Simulation summary

compound & symmetry & system & theory & remark & result & experimental value \\
\hline
Y4Ni3Si & Pmm2 & - & r2SCAN meta-GGA & - & Im ε_inter at ħω = 0.5 eV 61; Im ε_inter at ħω = 0.75 eV 45; Im ε_inter at ħω = 1 eV 34; Im ε_inter at ħω = 1.25 eV 30; Im ε_inter at ħω = 1.5 eV 28; Im ε_inter at ħω = 2 eV 18 & - \\
Mo3CrC3 & Amm2 & - & r2SCAN meta-GGA & - & mean atomic volume 11 A^3/atom & - \\
SrGaAlSe4 & P4/nbm & - & DFT (PBEsol) & - & mean atomic volume 26 A^3/atom & - \\
Tl2CuCl2F2 & Cmce & - & r2SCAN+U+rVV10 & - & principal component of the electric field gradient at the chlorine site 9.69 ×10²¹ V/m²; Cl-site field-gradient asymmetry parameter 0.19; absolute value of the nuclear quadrupole coupling constant of chlorine 19.2 MHz; maximum chlorine nuclear quadrupole resonance (NQR) frequency 9.63 MHz; principal component of the electric field gradient at the fluorine site 9.97 ×10²¹ V/m²; F-site field-gradient asymmetry parameter 0.33 & - \\
Cs2Rb3AgO2Te & Pmm2 & - & r2SCAN+D4 & doubtful & electron band mass 0.63 m_0 & - \\
C12H12NaO12Tb & C2221 & - & r2SCAN+rVV10 & - & electron occupation of the 5d subshell per terbium atom 1.2; VBM-referenced center of mass of the occupied Tb 5d partial DOS -4.14 eV; electron occupation of the 1s subshell per hydrogen atom 0.5; VBM-referenced center of mass of the occupied H 1s partial DOS -5.89 eV; electron occupation of the 2p subshell per carbon atom 2.4; VBM-referenced center of mass of the occupied C 2p partial DOS -4.95 eV & - \\
ordered In0.5Al0.5N & P-4m2 & - & DFT (PBEsol) & - & a-axis lattice constant 3.293 Å; c lattice constant 4.698 Å; ρ 5.535 g cm⁻³; average nearest-neighbor distance 1.975 Å; min. In–1NN distance 2.135 Å; longest In bond length in the first coordination shell 2.135 Å & - \\
AgCd2GaS4 & I-42m & Cd on Ag's site, in the growth that favours it most & r2SCAN with HSE06 band edges & - & E_form (E_F at midgap) -0.12 eV & - \\
TiCu2Ga & Fm-3m & - & HSE06 hybrid DFT & - & electronic DOS in a window of about ±0.2 eV centered on the Fermi energy 0.322 states/eV per atom; ⟨v_F⟩ 6.530 10⁵ m/s & - \\
Cu7Sn & Fm-3m & - & HSE12 & - & lowest ω_opt(Γ) (< 0 if imaginary) 77.92 cm^-1 & - \\
Hf2ScN & P63/mmc & +1.2% [11-20] uniaxial strain & r2SCAN meta-GGA & - & electronic DOS in a window of about ±0.2 eV centered on the Fermi energy 0.808 states/eV per atom; energy relative to the unstrained structure 1.751 meV/atom; uniaxial stress (+ tensile, − compressive) 2.660 GPa & - \\
Sc3RhCu2 & P-3m1 & (10-10) surface, 3.9 Å film & DFT (PBEsol) & - & WF 3.1 eV & - \\
K3Cr2P3S12 & P21/c & - & r2SCAN+D3 & - & mean atomic volume 26 A^3/atom & volume 25.68 Å³/atom (diffraction) \\
BaIrO5 & P-1 & - & r2SCAN+rVV10 & - & mean atomic volume 14 A^3/atom & - \\
ordered Hf0.375Zr0.625N & R-3m & - & r2SCAN meta-GGA & - & orbital-resolved DOS at E_F for Hf 5d (eV⁻¹ per Hf atom) 0.34; orbital-resolved DOS at E_F for Zr 4d (eV⁻¹ per Zr atom) 0.56; orbital-resolved DOS at E_F for N 2p (eV⁻¹ per N atom) 0.10 & - \\
Tl2Dy2NpS6 & C2/m & - & r2SCAN+rVV10 & - & mean atomic volume 28 A^3/atom & - \\